When Cs2Li2GeO4 (P-1) is calculated with r2SCAN, at 300 K with vibrations, the r2SCAN volume at room temperature including vibrational effects is 17.11 Å³/atom. Experiment gives it a volume of 16.72 Å³/atom (diffraction). When hexagonal scandium zirconium boride (Sc3ZrB8) (P6/mmm, #191) is calculated with r2SCAN, at 300 K with vibrations, the r2SCAN volume at room temperature including vibrational effects is 10.23 Å³/atom.